Simulation summary

tetragonal Ba1 Mn2 O6 Y1 [P4/mmm] by DFT-PBEsol => mean atomic volume 11 Å3/atom [lab value: Ba1 Mn2 O6 Y1 (P2): volume = 11.58 Å³/atom (diffraction)]
orthorhombic Al1 Ge1 Mo1(001) slab [F222] by DFT-r2SCAN => surface formation energy 2.0 J/m²
La2Zr2O7(110) [Fd-3m] deposited on ScAuSn(110) [F-43m] by r2SCAN+rVV10 => ideal work of separation (W_sep) 1.43 J/m², smallest cross-interface atomic separation 1.95 Å, interfacial dipole shift -1.79 eV
thiourea (CH4N2S) [Pnma], at 3 GPa by rVV10 (remark: without LO-TO splitting) => highest phonon wavenumber at q = 0 (without LO–TO splitting) 3411 cm-1 [lab value: CH4N2S (Pnma) at ambient pressure: highest zone-centre phonon = 3377 cm⁻¹ (powder, FTIR transmission)]